First-principles data

PBEsol predicts that TaW3 [Fm-3m] has a mean linear thermal expansion coefficient at 300 K of 4.509 10⁻⁶/K, a mean Grüneisen parameter at 300 K of 1.626, a heat capacity at constant pressure at 300 K of 96.40 J/(mol K) and an entropy at 298.15 K of 131.24 J/(mol K).
PET-OMAD-S (machine-learned potential) gives cubic Mg2Si a mean linear thermal expansion coefficient at 300 K of 13.37 10⁻⁶/K, a mean Grüneisen parameter at 300 K of 1.178, a heat capacity at constant pressure at 300 K of 68.55 J/(mol K) and an entropy at 298.15 K of 77.19 J/(mol K). Experiment gives it a linear thermal expansion coefficient of 14.8 10⁻⁶/K (CaF2 type), a Grüneisen parameter of 1.32 (high-temperature value, thermal expansion), a heat capacity of 68.01 J/(mol K) (300 K) and a standard entropy of 75.77 J/(mol K) (C1, 298 K).
PBEsol gives CrW3 [Fm-3m] a mean linear thermal expansion coefficient at 300 K of 4.978 10⁻⁶/K, a mean Grüneisen parameter at 300 K of 1.723, a heat capacity at constant pressure at 300 K of 95.48 J/(mol K) and an entropy at 298.15 K of 122.28 J/(mol K).
PBEsol predicts that K4BrCl3 [Pm-3m] has a mean linear thermal expansion coefficient at 300 K of 39.23 10⁻⁶/K, a mean Grüneisen parameter at 300 K of 1.631, a heat capacity at constant pressure at 300 K of 206.08 J/(mol K) and an entropy at 298.15 K of 347.84 J/(mol K).